Calculated properties

rock-salt NaCl (space group Fm-3m) by SevenNet-l3i5 (machine-learned potential) -> volume 23.0 Å³ per atom [expt.: volume 21.99 Å³/atom (293 K, diffraction)]
MgHg2Te3 (space group I-4m2) by HSE06@PBE -> calculated band gap 0.91 eV
Be₂AlB₂ (space group R-3m, No. 166) by r²SCAN -> net magnetic moment 0.00 μB per atom
BaAu3 (space group P63/mmc) by PBE -> density 11.37 g/cm³, energy above competing phases 128 meV/atom, cohesive energy 3.24 eV/atom, states at Fermi level 0.63 per eV per atom
Cd4Sn2SiGeO12 (space group R-3) by PBE -> hole mass (harmonic mean over directions) 2.187 m_e
anhydrite (CaSO₄) (space group Cmcm, No. 63) by PBEsol -> static dielectric constant 7.1 [expt.: static permittivity 6.5 (anhydrite, at 1 MHz)]
Mg₄VO₅ (space group Immm, No. 71) by r²SCAN -> density 4.02 g/cm³, energy above competing phases 11 meV/atom, cohesive energy 5.39 eV/atom
Rb₂Li₂ZrTe₄ (space group P4₂/mcm, No. 132) by r²SCAN -> density 3.97 g/cm³, energy above competing phases 5 meV/atom, cohesive energy 3.38 eV/atom
zircon-type LuPO₄ by PBEsol -> shear modulus (Hill average) 72.13 GPa, Young's modulus (Hill average) 187.7 GPa, elastic constant C11 293.8 GPa, elastic constant C12 32.74 GPa, elastic constant C13 104.1 GPa [expt.: shear modulus 73.3 GPa (Hill average of elastic constants measured by Brillouin scattering), Young's modulus 192.1 GPa (Hill average of elastic constants measured by Brillouin scattering), C11 320 GPa (Brillouin scattering), C12 36 GPa (Brillouin scattering), C13 115 GPa (Brillouin scattering)]
KNaNb₂O₆ (space group Cm, No. 8) by r²SCAN -> net magnetic moment 0.00 μB per atom
wurtzite AlN (space group P63mc), -2.25% biaxial strain in the (0001) plane by PBEsol -> lowest optical phonon at the zone centre (negative if imaginary) 225.2 cm⁻¹, mean lattice thermal conductivity at 300 K 359.9 W/(m K), lattice thermal conductivity across the c axis at 300 K 372.9 W/(m K), lattice thermal conductivity along the c axis at 300 K 334.1 W/(m K), mean lattice thermal conductivity at 300 K with a single isotope of each element 360.5 W/(m K) [expt.: unstrained AlN (P63mc): thermal conductivity 285 W/(m K) (300 K), thermal conductivity 285 W/(m K) (295 K); unstrained AlN (wurtzite, P63mc): thermal conductivity 2.85 W/(cm K) (300 K, highest measured value)]
fluorite CdF2 (space group Fm-3m) by r²SCAN -> volume 13.0 Å³ per atom [expt.: volume 13.03 Å³/atom (diffraction)]
zinc-blende InP (space group F-43m), (110) surface, 4.2 Å film by PBEsol -> surface electron affinity 3.70 eV [expt.: surface electron affinity 4.4 eV ((110) face, derived from the photoelectric threshold)]
NaSbO₃ (space group Pm-3m, No. 221) by r²SCAN -> mean electron effective mass 0.18 electron masses
TaV₄Mn₅ (space group I4/mmm, No. 139) by r²SCAN -> density 8.09 g/cm³, energy above competing phases 50 meV/atom, cohesive energy 4.43 eV/atom, states at Fermi level 0.55 per eV per atom
SrSO4·2H2O (space group C2/c) by r2SCAN+rVV10 -> volume 11.0 Å³ per atom
CuAlO₂ (dopant: Mg, doping density: 10^17.5/cm³, growth: 890 °C at anion share 1 and Cu share 1) by HSE06 defect energies with PBEsol corrections -> supersaturation -0.414 eV
Bi₂NiO₆ (space group P4₂/mnm, No. 136) by r2SCAN+U -> density 8.38 g/cm³, energy above competing phases 10 meV/atom
Sb₂S₂Te (space group I4/mmm, No. 139), under an applied pressure of 4 GPa by PET-OMat-S (machine-learned potential) -> lowest optical phonon at the zone centre (negative if imaginary) -55.20 cm⁻¹
MgAuSb (space group F-43m, No. 216) by PBEsol -> volume 22.4 Å³ per atom
wakefieldite (YVO₄) by PBE -> calculated smallest direct gap 2.893 eV [expt.: optical gap 4.0 eV (approximate absorption edge)]
Sr2H3Cl (space group P-3m1) by HSE06 -> calculated band gap 2.94 eV
MgNi₃O₄ (space group Pm-3m, No. 221), transition: Néel by r2SCAN+U fit to orders, mean field -> mean-field Néel temperature by the fit to orders 476 K
shandite Rh₃Sn₂S₂ by PW91 -> volume 18.5 Å³ per atom
Tm(SeO₃)Br (space group P2₁/m, No. 11) by r²SCAN -> density 5.04 g/cm³, energy above competing phases -8 meV/atom
DyNiPt₃Al₅ (space group P3m1, No. 156) by r²SCAN -> formation energy -0.91 eV per atom
Lu₂O₃ (space group R-3c, No. 167) by HSE06 -> calculated least direct gap 5.86 eV, density 9.63 g/cm³ [expt.: Lu2O3 (cubic, Ia-3): band gap 5.8 eV, density 9.41 g/cm³ (298 K)]
BaCuSeF (space group P4/nmm) by r²SCAN -> calculated least direct gap 1.73 eV [expt.: band gap 3.0 eV (optical measurement)]
NaLiPtBi (space group F-43m, No. 216) by r²SCAN -> density 9.51 g/cm³, cohesive energy 3.07 eV/atom, states at Fermi level 0.335 per eV per atom
KTh₂V₃O₁₂ (space group C2/c, No. 15) by r²SCAN -> density 5.86 g/cm³, energy above competing phases 10 meV/atom, cohesive energy 6.49 eV/atom
GaAl2P2Sb (space group P3m1) by LDA -> lowest optical phonon at the zone centre (negative if imaginary) 58.00 cm⁻¹
B₃N₂As (space group I-4m2, No. 119), ε_[100] = -3%, uniaxial by PBEsol (remark: without LO-TO splitting) -> highest zone-center phonon frequency 986 cm⁻¹